Calculated properties

ordered Cd₀.₂₅Hg₀.₇₅S₀.₅Te₀.₅ (R3m) by LDA => elastic tensor component C44 11.85 GPa, νH 0.373, isotropic aggregate VP 3.109 km/s, isotropic aggregate VS 1.398 km/s, θD^el 152.7 K
Ni₄TiGeO₈ (F-43m), temp. 300 K by r2SCAN+U => lattice heat conductivity 26 W/m·K, κ_lat without phonon-isotope scattering 27 W/m·K, lattice thermal conductivity of a polycrystal with 100 nm grains 12 W/m·K, lattice thermal diffusivity αL 8.6 mm²/s, heat capacity at constant volume (Cv) 3.06 MJ/(m³ K), heat-capacity-weighted anharmonic linewidth (% of frequency) 1.1
Y₃VCo₈ (R3m) by r2SCAN => Co–Co nearest-neighbor distance 2.36 angstrom, minimum V–Co interatomic distance 2.39 angstrom, minimum Y–Co interatomic distance 2.92 angstrom
Rb₂TaSbO₆ (Fm-3m) by DD-RSH-CAM with spin-orbit coupling => computed lowest direct band-to-band transition energy minus band gap in DD-RSH-CAM 0.04 eV
cubic YB₆(111)/tetragonal NbP(101) stack by r2SCAN+rVV10 => W_sep 1.96 J/m2, shortest distance across the interface 1.90 angstrom, junction contact potential -0.44 eV
Ti2TaSb2 (P4/mbm) by r2SCAN => atomic volume 19 A^3/atom
NaCeMgCl₆ (P-31c) by r2SCAN+U shifted to the HSE06 gap => static index of refraction (electronic only) 1.61, electronic contribution to the dielectric constant 2.61, n(589 nm) 1.63, Δn(λ → ∞) 0.030, double refraction for 589 nm light 0.032, Vd 61
lithium thiogallate (LiGaS₂) (I-42d), at the lattice parameters of LiInS₂ by HISS => computed band-gap energy 4.1 eV; vs experiment: unstrained LiGaS2 (orthorhombic Pna21): band gap = 4.15 eV (single crystal, optical absorption)
LaSc₂Fe₉ (R-3m) by r2SCAN with spin–orbit coupling => orbital moment μL of La for spins parallel to the c axis -0.014 μ_B, orbital moment μL of Sc for spins parallel to the c axis -0.004 μ_B, scandium orbital moment m_orb for S ∥ a -0.003 μ_B
AgIr(SO4)2 (C2/m), C on O's site, site 8j at 0.02 0.26 0.29 by r2SCAN with HSE06 band edges => unpaired electron number in the q = +1 state 1, unpaired electron number in the q = 0 state 0.00, unpaired electron number in the q = -1 state 1
Sr2SnO4 (P42/ncm), As substituting for Sn, 1 in 4 by LDA (remark: doubtful) => cell spin magnetic moment 0.102 μ_B, maximum atom-resolved spin moment 0.020 μ_B
La6Ga2Sn (Immm) by r2SCAN => formation enthalpy -0.5 eV per atom
ordered Ta₁.₅Nb₀.₅GeC (P3m1) by r2SCAN => hyperbolic bandwidth 0.00 eV, average imaginary part of the interband relative permittivity (800–2500 nm) 34
Ra(HF₂)₂ (Fddd) by r2SCAN => average Bader volume of Ra 28.8 Å3, average Bader volume of H 0.9 Å3, average Bader volume of F 18.4 Å3
RhGe₄ (P3₁21) by r2SCAN => bulk modulus B0 109 GPa
NaSrPb₃B₃N₆ (R-3m) by PBEsol => Voigt–Reuss–Hill shear modulus 39.66 GPa, modulus of elasticity (Hill average) 102.4 GPa, maximum phonon frequency at Γ (simulation cell) 1648 cm-1, νH 0.291, isotropic aggregate VP 4.500 km/s, isotropic aggregate VS 2.444 km/s
TaNiB₂ (Cmcm) by PBEsol => crystal density 11.63 g cm⁻³, E_compound − E_competing phases 40 meV per atom, D(EF) 0.59 per eV per atom; vs experiment: TaNiB2 (phase not stated): density = 10.1 g/cm³
Mn2PdO6 (P-31m), at 600 K by r2SCAN+U+rVV10 => intragranular κ_lat along the a axis (grain size 100 nm) 36 W/m·K, grain-interior phonon thermal conductivity parallel to b at 100 nm grain size 36 W/m·K, lattice thermal conductivity along the c axis within a single 100 nm grain 1.6 W/m·K
Rb₅AgO₂Te (P4/mmm) by HSE06 => atomic volume 35 A^3/atom
ThZr₂F₁₂ (C2/m) by r2SCAN shifted to the HSE06 gap => photon energy at which the direct absorption coefficient reaches 1 μm⁻¹ 8.39 eV, computed absorption edge offset above Eg 0.29 eV, photon energy at which the direct absorption coefficient reaches 10 μm⁻¹ 8.69 eV, direct contribution to the absorption coefficient at 589 nm 0.00 per μm, theoretical maximum power conversion efficiency of a 0.5 μm thick solar cell from direct absorption 0.0 %
ScHBr₂ (P6₃/mmc) by HSE06 => computed Eg (direct) 3.77 eV
SrSnSi₃O₉ (P-6c2), Si vacancy (V_Si) by r2SCAN with HSE06 band edges => unpaired electron number in the q = +2 state 0.00, unpaired electron number in the q = +1 state 1, unpaired electron number in the q = 0 state 0.00, unpaired electron number in the q = -1 state 1, unpaired electron number in the q = -2 state 0.00, unpaired electron number in the q = -3 state 1
HgC₁₂N₆H₈Br₂ (P-1) by r2SCAN+rVV10 and r2SCAN => dimensionless Fröhlich coupling strength for electrons 5.02, electron-polaron binding energy Eb 76 meV, hole Fröhlich coupling constant 3.93, stabilisation energy of the hole polaron 62 meV, effective longitudinal optical phonon frequency 15 meV
HfPdSn (P6₃mc) by r2SCAN => computed band-gap energy 0.0 eV
La₂ZnGa₃Al₄ (P-4m2) by PET-OMAD-S (machine-learned potential) => formation enthalpy -0.4 eV per atom
PaF5 (I4/m) by r2SCAN+rVV10 => formation energy relative to the convex hull 63 meV per atom, E_coh per atom 5.86 eV per atom, crystal density 6.00 g cm⁻³, ΔHf (incl. SOC) -4.001 eV per atom; vs experiment: PaF5 (tetragonal, I-42d): density = 6.28 g/cm³
CuMnInSe₃ (Cm), temp. 300 K by r2SCAN+rVV10 => phonon frequency at 50% of cumulative κ_lat (grain size 100 nm) 40 cm-1, phonon frequency at 90% of cumulative κ_lat (grain size 100 nm) 88 cm-1
BaCaTe2 (R-3m) by r2SCAN with spin–orbit coupling => undoped Seebeck coefficient at 900 K -267 μV/K
ScAu (Cmcm) by r2SCAN => minimum Sc–Au interatomic distance 2.82 angstrom
CaCr2O4 (Pmmn) by r2SCAN+U => percent change in lattice parameter a per 1% change in volume 0.32, per cent change in b-axis length for a unit-cell volume change of 1 per cent 0.38, percentage lattice strain Δc/c at 1% volume dilatation 0.30
ZrCoNiZn (F-43m), +1% [111] uniaxial strain, lateral dimensions fixed by r2SCAN => lowest optical phonon frequency at Γ (imaginary shown as negative) 155.6 cm-1
PdGa₅ (I4/mcm) by r2SCAN => computed band-gap energy 0.0 eV; vs experiment: band gap = 0 eV (a metal, no gap)